According to r²SCAN+rVV10, MgGaAlSe4 (space group I-4) has a formation energy of -1.0 eV/atom.

At the r²SCAN+rVV10 level, LiVS2 (space group P31m) (no spin) shows a volume of 15 Å³/atom. In experiments on LiVS2 (P-3m1), the volume is 15.19 Å³/atom (diffraction).